Calculations on TaW3 in Immm with OFR2 yield a formation energy of -0.09 eV/atom.
With r²SCAN+rVV10, we obtain for Na2Ca3I8 in C2/m a formation energy of -1.71 eV/atom.
With r²SCAN+rVV10, we obtain for SrCa3Se4 in Cmmm a formation energy of -2.34 eV/atom.
Calculations on Ti8Mn2Fe3Ir3Pb2 in I4/mmm with r²SCAN yield a formation energy of -0.43 eV/atom.
With r²SCAN, we obtain for skutterudite LaRu4Sb12 a formation energy of -0.41 eV/atom.
Calculations on Ag7Cu in Fm-3m with PBEsol yield a formation energy of 0.04 eV/atom.
Calculations on Ta3VRu4 in Pmmm with r²SCAN yield a formation energy of -0.35 eV/atom.
With r²SCAN, we obtain for InAlSeS2 in Cc a formation energy of -0.96 eV/atom.
With SCAN, we obtain for BaSrCa2Bi2O in I4mm (remark: doubtful: it includes the strain energy of another functional's geometry) a formation energy of -1.74 eV/atom.
Calculations on Ni2CrS4 in Cm with r²SCAN yield a formation energy of -0.63 eV/atom.
Calculations on HfPtAg in P4/nmm with r²SCAN yield a formation energy of -0.72 eV/atom.
Calculations on α-tin(II) oxide in P4/nmm with rev-vdW-DF2 yield a formation energy of -1.41 eV/atom. In experiments on SnO (P4/nmm), the formation enthalpy is -285.8 kJ/mol (298 K, Barin thermochemical tables).
Calculations on Fe2TeSeS2 in Pm with rMS-RPBEl yield a formation energy of -0.22 eV/atom.
With r²SCAN, we obtain for Ag2ZnIn7 in I4/mmm a formation energy of 0.01 eV/atom.
With revTPSS, we obtain for Ca2CoPtN in P4/mmm (remark: doubtful: it includes the strain energy of another functional's geometry) a formation energy of -0.56 eV/atom.
With r²SCAN, we obtain for Hg9Li in Pmmm a formation energy of -0.07 eV/atom.
With r²SCAN, we obtain for K3Np2O5F2 in I4/mmm a formation energy of -3.09 eV/atom.
Calculations on scheelite hafnium germanate with PBE yield a formation energy of -2.53 eV/atom.
Calculations on BaAgPb6 in P4/mmm with HSE06 (remark: doubtful: it includes the strain energy of another functional's geometry) yield a formation energy of -0.19 eV/atom.
Calculations on EuRh3B in Pm-3m with r²SCAN yield a formation energy of -0.53 eV/atom.
With r²SCAN, we obtain for NiPd2Sb2 in Ibam a formation energy of -0.37 eV/atom.
Calculations on Li4CoAlO6 in C2 with r²SCAN+U yield a formation energy of -2.09 eV/atom.
Calculations on GdNiAl in P-62m with r²SCAN yield a formation energy of -0.55 eV/atom.
With SCAN+rVV10, we obtain for Pb5Sn2S5Se2 in R3m (remark: doubtful: it includes the strain energy of another functional's geometry) a formation energy of -0.55 eV/atom.